With DFT (r2SCAN), we obtain for Pd3Ga2Al8 (space group Cmmm) a shear modulus of 40.7 GPa, a Young's modulus of 108 GPa, a Poisson ratio of 0.33, a density of 5.14 g/cm³, a hydrostatic bulk modulus of 104 GPa and a universal anisotropy index of 1.8. With DFT (r2SCAN), we obtain for TmCr4Al8 (space group I4/mmm) a shear modulus of 86.5 GPa, a Young's modulus of 201 GPa, a Poisson ratio of 0.16, a density of 4.72 g/cm³, a hydrostatic bulk modulus of 98.4 GPa and a universal anisotropy index of 0.07. Calculations on alpha-LaB3O6 with r2SCAN+rVV10 yield a shear modulus of 58 GPa and a Young's modulus of 152 GPa. Calculations on LaFeCuAl5 (space group Imm2) with DFT (r2SCAN) yield a shear modulus of 65.1 GPa, a Young's modulus of 158 GPa, a Poisson ratio of 0.21, a density of 4.66 g/cm³, a hydrostatic bulk modulus of 91.0 GPa and a universal anisotropy index of 0.13. Calculations on Pd2Cu3Zn3 (space group Pmmm) with DFT (r2SCAN) yield a shear modulus of 51.7 GPa, a Young's modulus of 139 GPa, a Poisson ratio of 0.35, a density of 9.56 g/cm³, a hydrostatic bulk modulus of 153 GPa and a universal anisotropy index of 1.3. With r2SCAN+U, we obtain for Cs4Ni3F10 (space group Cmce) a shear modulus of 17.6 GPa, a Young's modulus of 46.1 GPa, a Poisson ratio of 0.31, a density of 4.89 g/cm³, a hydrostatic bulk modulus of 39.6 GPa and a universal anisotropy index of 0.14. Calculations on Ag2HgSiSeS3 (space group Pc) with r2SCAN+rVV10 yield a shear modulus of 13 GPa and a Young's modulus of 36 GPa. Calculations on YB (space group R-3m) with r2SCAN+rVV10 yield a shear modulus of 31.0 GPa, a Young's modulus of 82.7 GPa, a Poisson ratio of 0.34, a density of 4.85 g/cm³, a hydrostatic bulk modulus of 82.6 GPa and a universal anisotropy index of 13. With DFT (r2SCAN), we obtain for ZrAuTl (space group P63/mmc) a shear modulus of 30 GPa and a Young's modulus of 83 GPa. Calculations on MgTaSn (space group P4/nmm) with DFT (r2SCAN) yield a shear modulus of 37.3 GPa, a Young's modulus of 98.5 GPa, a Poisson ratio of 0.32, a density of 8.54 g/cm³, a hydrostatic bulk modulus of 91.5 GPa and a universal anisotropy index of 3.5. With DFT (r2SCAN), we obtain for Li3Sb (space group Fm-3m) a shear modulus of 28.0 GPa, a Young's modulus of 65.7 GPa, a Poisson ratio of 0.17, a density of 3.38 g/cm³, a hydrostatic bulk modulus of 33.6 GPa and a universal anisotropy index of 3.2. Measurements on Li3Sb (Fm-3m) find a density of 3.29 g/cm³ (β). With DFT (r2SCAN), we obtain for Y8As3PS4 (space group R-3m) a shear modulus of 59.6 GPa, a Young's modulus of 146 GPa, a Poisson ratio of 0.23, a density of 5.00 g/cm³, a hydrostatic bulk modulus of 88.7 GPa and a universal anisotropy index of 0.64. Calculations on Mn2CrO5 (space group P2/c) with r2SCAN+U yield a shear modulus of 97.9 GPa, a Young's modulus of 252 GPa, a Poisson ratio of 0.29, a density of 5.02 g/cm³, a hydrostatic bulk modulus of 196 GPa and a universal anisotropy index of 0.24. Calculations on LaIn(AsO4)2 (space group I-4) with DFT (r2SCAN) yield a shear modulus of 39.4 GPa, a Young's modulus of 108 GPa, a Poisson ratio of 0.38, a density of 6.06 g/cm³, a hydrostatic bulk modulus of 141 GPa and a universal anisotropy index of 1.1. Calculations on La3Sn4 (space group Cmcm) with DFT (r2SCAN) yield a shear modulus of 33.1 GPa, a Young's modulus of 83.2 GPa, a Poisson ratio of 0.26, a density of 6.75 g/cm³, a hydrostatic bulk modulus of 56.7 GPa and a universal anisotropy index of 0.21. With r2SCAN+rVV10, we obtain for W5N6 (space group P63/mcm) a shear modulus of 247 GPa and a Young's modulus of 604 GPa. With DFT (r2SCAN), we obtain for Ca3Mg2 (space group P4/mbm) a shear modulus of 11.5 GPa, a Young's modulus of 29.6 GPa, a Poisson ratio of 0.29, a density of 1.60 g/cm³, a hydrostatic bulk modulus of 23.7 GPa and a universal anisotropy index of 1.6. With DFT (r2SCAN), we obtain for La6ScIn (space group P4/mmm) a shear modulus of 18.7 GPa, a Young's modulus of 46.9 GPa, a Poisson ratio of 0.25, a density of 6.10 g/cm³, a hydrostatic bulk modulus of 31.3 GPa and a universal anisotropy index of 0.30. With r2SCAN+U, we obtain for Mn5(HPO4)2(PO4)2·4H2O (space group C2/c) a shear modulus of 37.9 GPa, a Young's modulus of 98.5 GPa, a Poisson ratio of 0.30, a density of 3.19 g/cm³, a hydrostatic bulk modulus of 81.5 GPa and a universal anisotropy index of 0.33. Measurements on it find a density of 3.19 g/cm³ (hureaulite, monoclinic, specific gravity of mineral). Calculations on hcp Ag (space group P63/mmc) with DFT (r2SCAN) yield a shear modulus of 29.8 GPa, a Young's modulus of 81.7 GPa, a Poisson ratio of 0.37, a density of 10.3 g/cm³, a hydrostatic bulk modulus of 103 GPa and a universal anisotropy index of 0.24. In experiments on Ag (Fm-3m), the shear modulus is 27 GPa (approximate), the Poisson's ratio is 0.367 (isotropic) and the density is 10.4 g/cm³ (isotropic). In experiments on Ag (fcc, Fm-3m), the Young's modulus is 76 GPa (annealed) and the bulk modulus is 103.6 GPa (298 K). With DFT (r2SCAN), we obtain for HfNiAl5 (space group P4/mmm) a shear modulus of 71.9 GPa, a Young's modulus of 180 GPa, a Poisson ratio of 0.25, a density of 5.55 g/cm³, a hydrostatic bulk modulus of 119 GPa and a universal anisotropy index of 0.18. With DFT (r2SCAN), we obtain for CuPO3F (space group P-1) a shear modulus of 18.0 GPa, a Young's modulus of 46.1 GPa, a Poisson ratio of 0.28, a density of 3.38 g/cm³, a hydrostatic bulk modulus of 24.7 GPa and a universal anisotropy index of 7.4. Calculations on CaCdPb (space group P-62m) with DFT (r2SCAN) yield a shear modulus of 24.6 GPa, a Young's modulus of 61.9 GPa, a Poisson ratio of 0.26, a density of 7.17 g/cm³, a hydrostatic bulk modulus of 43.2 GPa and a universal anisotropy index of 0.11. With r2SCAN+rVV10, we obtain for Ag2HfTe3 (space group P21/m) a shear modulus of 14.5 GPa, a Young's modulus of 36.3 GPa, a Poisson ratio of 0.25, a density of 7.57 g/cm³, a hydrostatic bulk modulus of 21.1 GPa and a universal anisotropy index of 2.1. With DFT (r2SCAN), we obtain for YFeNiP2 (space group I-4m2) a shear modulus of 98.4 GPa, a Young's modulus of 240 GPa, a Poisson ratio of 0.22, a density of 6.26 g/cm³, a hydrostatic bulk modulus of 142 GPa and a universal anisotropy index of 0.17. Calculations on CaLaMnFeO6 (space group Pc) with r2SCAN+U yield a shear modulus of 95.4 GPa, a Young's modulus of 244 GPa, a Poisson ratio of 0.28, a density of 5.66 g/cm³, a hydrostatic bulk modulus of 186 GPa and a universal anisotropy index of 0.03. Calculations on Ta4Rh5Zn (space group P4/mmm) with DFT (r2SCAN) yield a shear modulus of 80.4 GPa, a Young's modulus of 217 GPa, a Poisson ratio of 0.35, a density of 14.3 g/cm³, a hydrostatic bulk modulus of 238 GPa and a universal anisotropy index of 0.40. With DFT (r2SCAN), we obtain for Ca3Pt2Ag (space group P4/mmm) a shear modulus of 28.4 GPa, a Young's modulus of 73.8 GPa, a Poisson ratio of 0.30, a density of 7.71 g/cm³, a hydrostatic bulk modulus of 61.2 GPa and a universal anisotropy index of 0.12. With DFT (r2SCAN), we obtain for D019 Zr3Al a shear modulus of 48.5 GPa, a Young's modulus of 126 GPa, a Poisson ratio of 0.29, a density of 5.92 g/cm³, a hydrostatic bulk modulus of 102 GPa and a universal anisotropy index of 0.23. Experiment gives Zr3Al (L1_2, Pm-3m) a Young's modulus of 135 GPa. Experiment gives Zr3Al (Pm-3m) a density of 5.971 g/cm³ (X-ray density). Calculations on La2OSe2 (space group P21/c) with DFT (r2SCAN) yield a shear modulus of 32.5 GPa, a Young's modulus of 84.8 GPa, a Poisson ratio of 0.31, a density of 6.05 g/cm³, a hydrostatic bulk modulus of 72.2 GPa and a universal anisotropy index of 0.31. With DFT (r2SCAN), we obtain for FeSi (space group Pm-3m) a shear modulus of 138 GPa and a Young's modulus of 355 GPa. Measurements on FeSi (P213) find a shear modulus of 116.5 GPa (ultrasonic interferometry with synchrotron X-rays) and a Young's modulus of 310 GPa. With r2SCAN+rVV10, we obtain for 1T-NbSe2 a shear modulus of 29.7 GPa, a Young's modulus of 72.7 GPa, a Poisson ratio of 0.22, a density of 6.30 g/cm³, a hydrostatic bulk modulus of 38.1 GPa and a universal anisotropy index of 2.6. In experiments on NbSe2 (4H), the density is 6.46 g/cm³. In experiments on NbSe2 (P63/mmc), the bulk modulus is 41 GPa.